Computed values

[HSE06] RbPd2S3 in R-3m: calculated bandgap energy = 1.9 eV
[r²SCAN+rVV10] Rb3Bi2Cl6F3 in P-3m1: V_zz at the Bi nucleus = -10.8 ×10²¹ V/m², asymmetry parameter of the electric field gradient at Bi = 0.00, modulus of the bismuth nuclear quadrupole coupling e²Qq/h = 110 MHz, maximum bismuth nuclear quadrupole resonance (NQR) frequency = 18.4 MHz, V_zz at the Cl nucleus = 9.65 ×10²¹ V/m², asymmetry parameter of the electric field gradient at Cl = 0.02
[r²SCAN+rVV10] AsSe2 in C2/m: E above hull = 37 meV per atom, cohesive energy of the solid = 2.90 eV/atom, D_calc = 5.19 g/cm³
[OFR2] La2Hf3O9 in I23, substitutional Sc impurity at the Hf site, 1 in every 6 substituted: M_tot per cell = 1 μB, maximum site-projected spin moment = 0.260 μB
[r²SCAN+U] Zr3TiF15 in C2/c: absolute difference between majority- and minority-spin VBM energies = 4.12 eV, onset of opposite-spin states above the bottom of the conduction band = 0.22 eV
[MACE-MPA-0 (machine-learned potential)] Ga2Al2PSb3 in C2: arithmetic mean of the Voigt and Reuss shear moduli = 29.21 GPa, Hill-averaged Young's modulus = 74.60 GPa, ν_VRH = 0.277, empirically estimated Vickers hardness = 4.411 GPa, polycrystalline longitudinal sound velocity = 4.580 km/s, transverse acoustic velocity v_T in polycrystalline form = 2.543 km/s
[r²SCAN] NiCoCr4S8 in F-43m: lattice vibrational free energy at 50 K = 46 meV per atom, lattice vibrational free energy at 100 K = 45 meV per atom, lattice vibrational free energy at 200 K = 33 meV per atom, lattice vibrational free energy at 298 K = 13 meV per atom, lattice vibrational free energy at 600 K = -90 meV per atom, lattice vibrational free energy at 1000 K = -285 meV per atom
[r²SCAN+rVV10] AgVP2S6 in P2/c: Ag 4d orbital occupancy per atom = 9.9, VBM-referenced center of mass of the occupied Ag 4d partial DOS = -2.76 eV, V 3d orbital occupancy per atom = 3.6, VBM-referenced center of mass of the occupied V 3d partial DOS = -1.89 eV, P 3p orbital occupancy per atom = 2.9, S 3p orbital occupancy per atom = 4.5
[r²SCAN] CsGeTaS5 in P-1: cell parameter a = 7.085 Å, unit-cell parameter b = 7.475 Å, c lattice constant = 9.420 Å, D_calc = 4.128 g/cm³, avg. NN distance r_NN = 2.417 Å, shortest center-to-vertex distance in the Ta coordination polyhedron = 2.311 Å; vs expt.: a = 7.012, b = 7.202, c = 9.267 Å (cell quoted from ICSD entry 417875, on the paper's own axes), density 4.363 g/cm³ (triclinic, calculated from X-ray cell)
[r²SCAN] Sr2Pt7Al12 in P-6: resistivity × MFP, worst axis = 36.8 ×10⁻¹⁶ Ω m²
[r²SCAN] Y2CoIr3Si4 in P-4m2: mean Y Bader volume = 14.2 Å³, mean Co Bader volume = 13.8 Å³, mean Ir Bader volume = 25.0 Å³, mean Si Bader volume = 11.1 Å³
[ensemble Monte Carlo (on r²SCAN's valleys corrected by HSE06)] ScInTe3 in Cmc2_1 (remark: with couplings borrowed from higher states): electron mobility parallel to the electric field (Monte Carlo) = 230 cm² V⁻¹ s⁻¹